DFT results

r2SCAN gives titanium germanide (TiGe₃) in #139 (remark: without LO-TO splitting) a highest zone-center phonon frequency of 214 cm-1.

PBEsol gives lead telluride (PbTe) in #187 (remark: without LO-TO splitting) a highest zone-center phonon frequency of 87 cm-1. In experiments on PbTe (Fm-3m), the highest zone-centre phonon is 31.69 cm⁻¹ (300 K, zone-centre TO phonon).

PBE gives tantalum vanadium nitride (TaVN₂) in #187 (remark: without LO-TO splitting) a highest zone-center phonon frequency of 628 cm-1.

r2SCAN gives Sr(SCN)₂ in #15 (remark: without LO-TO splitting) a highest zone-center phonon frequency of 2099 cm-1.

PET-OMAD-S (machine-learned potential) predicts that AlB2-type YB₂ (P = 8 GPa) (remark: without LO-TO splitting) has a highest zone-center phonon frequency of 663 cm-1.

PBEsol predicts that Ir₂CuAl intermetallic in #123 (remark: without LO-TO splitting) has a highest zone-center phonon frequency of 323 cm-1.

PET-OMAD-S (machine-learned potential) gives rutile GeO₂ in #136 (P = 8 GPa) (remark: without LO-TO splitting) a highest zone-center phonon frequency of 850 cm-1. When GeO2 (rutile-type, P42/mnm) at ambient pressure is measured, the highest zone-centre phonon is 873 cm⁻¹ (300 K, micro-Raman spectroscopy).

PBEsol predicts that BaCu2Se2 in I4/mmm (remark: without LO-TO splitting) has a highest zone-center phonon frequency of 184 cm-1.

PBEsol gives Pd2In3 in P-3m1 (remark: without LO-TO splitting) a highest zone-center phonon frequency of 181 cm-1.

PBEsol gives ruthenium cobalt silicide (RuCoSi₂) in #123 (remark: without LO-TO splitting) a highest zone-center phonon frequency of 467 cm-1.

PET-OMAD-S (machine-learned potential) predicts that c-Si (P = 2 GPa) (remark: without LO-TO splitting) has a highest zone-center phonon frequency of 517 cm-1. In experiments on Si (diamond, Fd-3m) at ambient pressure, the highest zone-centre phonon is 520.2 cm⁻¹ (single crystal, 298 K, Raman scattering).

PBE+D3 gives In2BP3 in I-4m2 (remark: without LO-TO splitting) a highest zone-center phonon frequency of 604 cm-1.

r2SCAN gives KScP₂O₇ in #149 (remark: without LO-TO splitting) a highest zone-center phonon frequency of 1099 cm-1.

PBEsol gives wurtzite ZnO in P63mc (+0.75% biaxial strain in the (0001) plane) (remark: without LO-TO splitting) a highest zone-center phonon frequency of 527 cm-1. Experimentally, ZnO (P63mc) has a highest zone-centre phonon of 552 cm⁻¹ (the silent B1 mode, at 10 K, by inelastic neutron scattering, on a single crystal).

PBEsol predicts that tungsten ruthenium nitride (WRuN) in #160 (remark: without LO-TO splitting) has a highest zone-center phonon frequency of 539 cm-1.

PET-OMat-S (machine-learned potential) predicts that ordered Mg₀.₅Zn₀.₅O in #187 (-1% strain applied along the [11̄00] axis) (remark: without LO-TO splitting) has a highest zone-center phonon frequency of 495 cm-1.

SevenNet-0 (machine-learned potential) gives beta′-CuZn ((111) in-plane biaxial strain of +2%, no out-of-plane cell relaxation) (remark: without LO-TO splitting) a highest zone-center phonon frequency of 174 cm-1.

GFN1-xTB (tight binding) gives zinc-blende GaAs (+2.4% strain applied along the [110] axis) (remark: without LO-TO splitting) a highest zone-center phonon frequency of 214 cm-1. Experiment gives unstrained GaAs (F-43m) a highest zone-centre phonon of 268.2 cm⁻¹ (far-infrared ellipsometry).

PET-OMAD-S (machine-learned potential) gives hexagonal diamond Sn in P63/mmc (remark: without LO-TO splitting) a highest zone-center phonon frequency of 181 cm-1. In experiments on Sn (β-Sn, I41/amd), the highest zone-centre phonon is 126.6 cm⁻¹ (Γ5 mode, zero-pressure value of fit to pressure data, Raman spectroscopy).

PBEsol predicts that LaZn₅ intermetallic in #191 (remark: without LO-TO splitting) has a highest zone-center phonon frequency of 222 cm-1.

r²SCAN+D4 gives Li₃Ag intermetallic in #225 (remark: doubtful; without LO-TO splitting) a highest zone-center phonon frequency of 308 cm-1.

PET-OMAD-S (machine-learned potential) predicts that InBNSb in #160 (remark: without LO-TO splitting) has a highest zone-center phonon frequency of 897 cm-1.

PBEsol predicts that sodium nitride (NaN₃) in #166 (P = 7.5 GPa) (remark: without LO-TO splitting) has a highest zone-center phonon frequency of 2343 cm-1.

PBEsol gives γ-MgAgSb (P = 1.5 GPa) (remark: without LO-TO splitting) a highest zone-center phonon frequency of 189 cm-1.

PBEsol predicts that rock-salt SrTe ((001) in-plane biaxial strain of +1.6%) (remark: without LO-TO splitting) has a highest zone-center phonon frequency of 125 cm-1.

PBEsol gives ordered Mg₀.₅Hg₀.₅S in #115 ((001) in-plane biaxial strain of -1%) (remark: without LO-TO splitting) a highest zone-center phonon frequency of 348 cm-1.

PBEsol predicts that CaCSe₃ in #167 (remark: without LO-TO splitting) has a highest zone-center phonon frequency of 795 cm-1.

HSE06 gives bismuth niobium oxide (BiNbO₄) in #13 (remark: without LO-TO splitting) a highest zone-center phonon frequency of 761 cm-1. In experiments on BiNbO4 (Pnna), the highest zone-centre phonon is 894 cm⁻¹ (powder, Raman scattering at room temperature).

SevenNet-0+D3(BJ) (machine-learned potential) predicts that sodium tantalum niobium oxide (Na₂TaNbO₆) in #146 ((0001) in-plane biaxial strain of +3%) (remark: without LO-TO splitting) has a highest zone-center phonon frequency of 897 cm-1.

PBEsol gives α-quartz SiO₂ (+2.4% strain applied along the [0001] axis) (remark: without LO-TO splitting) a highest zone-center phonon frequency of 1148 cm-1. In experiments on unstrained SiO2 (P3221), the highest zone-centre phonon is 1157 cm⁻¹ (1.5 K, infrared reflectivity fit).

r2SCAN gives rock-salt TaC in Fm-3m (remark: without LO-TO splitting) a highest zone-center phonon frequency of 535 cm-1.

PET-OMat-S+D3(BJ) (machine-learned potential) gives copper indium aluminum oxide (Cu₂InAlO₄) in #166 (remark: without LO-TO splitting) a highest zone-center phonon frequency of 738 cm-1.